Experiment gives TaSe2 (P63/mmc) a volume of 21.67 Å³/atom (diffraction). We ran HSE06+D3(BJ) on orthorhombic tantalum diselenide (Fmm2) and found that its volume is 20.7 Å³ per atom. We ran r2SCAN+rVV10 on hexagonal AlGeSe (P63mc) and found that its volume is 24.2 Å³ per atom.